The electron affinity is 0.13 eV for terbium, 0.24 eV for lutetium, 3.40 eV for fluorine and 0.43 eV for aluminum.